Ca2Ir4ZnAs3 in P-4m2
functional: r²SCAN
number of 4p electrons per arsenic atom in filled states: 3.7
centroid of the occupied As 4p PDOS (EF = 0): -5.02 eV

Ir3V2Nb in #123
functional: r²SCAN
Re(ε) at 633 nm: 11
ε2 at 633 nm: 35

NbNpBaO6 in #163
functional: r²SCAN
effective density of states at the valence band edge at 300 K: 2.3e+20 cm⁻³
spacing between the uppermost valence band and the next one of like spin: 0.00 eV
absolute energy difference between the majority- and minority-spin VBMs: 2.00 eV

Pd3Ni2H in #139
functional: r²SCAN
density ρ: 10.51 g/cm^3
cohesive energy (E_coh): 3.95 eV atom⁻¹
DOS(EF): 1.013 per eV per atom

ordered Zn1.5Hg0.5WO4 in #1, under uniaxial strain of +2.4% in the [001] direction
functional: r²SCAN+SOC
computed direct band gap: 1.563 eV

FeRbCl3 in #15
functional: r²SCAN+U
bulk modulus: 18 GPa

TiCu4 in Pnma
functional: r²SCAN+rVV10
N(E) within ~0.4 eV of EF: 0.389 states/eV per atom

TaNi5 in Cmmm, on the lattice of VNi5
functional: GGA-PBEsol
N(E) within ~0.2 eV of EF: 0.744 states/eV per atom

strontium yttrate in #62, O-site N (N_O), 4c site (0.29, 0.25, 0.82), most favorable growth conditions for this defect
functional: r²SCAN with HSE06 band edges
remark: further charges may be stable
formation energy (EF = Eg/2): 1.42 eV

ZnNb2Sc in #123
functional: GGA-PBEsol
remark: doubtful
average electron speed at the Fermi level: 2.572 10⁵ m/s

Nd7S6Cl9 in #13
functional: r²SCAN+rVV10
remark: 4f levels left out
computed minimum direct band gap: 2.43 eV

Nd(HCO2)3 in R3m
functional: r²SCAN
powder SHG coefficient: 1.69 pm/V
max. d_SHG (all polarizations parallel): 2.41 pm/V
nonlinear optical Miller delta δM: 0.236 pm/V

BaZn3As3 in Pm-3n
functional: r²SCAN
volume-normalized absorption cross section of a small nanosphere in water (400–700 nm): 5.1 μm²/μm³
volume-normalized absorption cross section of a small nanosphere in water (700–1350 nm): 13 μm²/μm³

ordered Ba0.5Sr0.5CrO4 in #148
functional: r²SCAN
effective mass of electrons in the (001) plane: 12 mₑ
electron m* (∥ c): 9.2 mₑ

τ-Ni20Hf3B6
functional: r²SCAN
colour parameter L*: 79
a*: -2
chroma (C*ab): 7

MoScBa2O6 in #139
functional: r²SCAN+U shifted to the HSE06 gap
n(0): 2.26
high-frequency relative permittivity: 5.11
index of refraction n for 589 nm light: 2.38
zero-frequency electronic birefringence Δn(0): 0.060
Δn at 589 nm: 0.054
direct-transition absorption onset at α = 1 × 10⁴ cm⁻¹: 2.74 eV

γ-phosphorus(V) nitride, hole-type charge carriers
functional: HSE06 + SOC
peak τ-scaled power factor σS²/τ at 300 K: 23 ×10¹⁰ W/(m K² s)
peak τ-scaled power factor σS²/τ at 600 K: 50 ×10¹⁰ W/(m K² s)
peak τ-scaled power factor σS²/τ at 900 K: 76 ×10¹⁰ W/(m K² s)

rubidium tetrachlorocobaltate(II) in #62
functional: r²SCAN+U+rVV10
volume: 29 Å³/atom
experiment: volume = 30.68 Å³/atom (diffraction)

Lu(ClO4)3·3H2O in #2
functional: r²SCAN+rVV10
Vzz(Lu): 12.8 ×10²¹ V/m²
(Vxx − Vyy)/Vzz at the Lu site: 0.86
size of the Lu NMR quadrupolar coupling CQ: 1079 MHz
Lu NQR frequency ν_NQR (highest line): 213 MHz

Ni3ZrSi2 in #12, (100) slab
functional: r²SCAN
H2O adsorption energy ΔE_ads in the molecular state from r2SCAN: -1.16 eV

strontium metavanadate in #62
functional: r²SCAN
volume: 12 Å³/atom
experiment: volume = 12.49 Å³/atom (diffraction)

Cu2H3F6 in #15
functional: r²SCAN + SOC
μ₀M_spin: 0.09 T

YNaI4 in #13
functional: an estimate of Ce³⁺'s light (r²SCAN+U ΔSCF and a learned potential's force constants)
Ce(III) luminescence Stokes shift (est.): 0.12 eV
estimated FWHM of each of the two Ce³⁺ emission bands at 300 K: 132 meV

Pu2SrO8 in #12
functional: r²SCAN
heat of formation: -2.5 eV atom⁻¹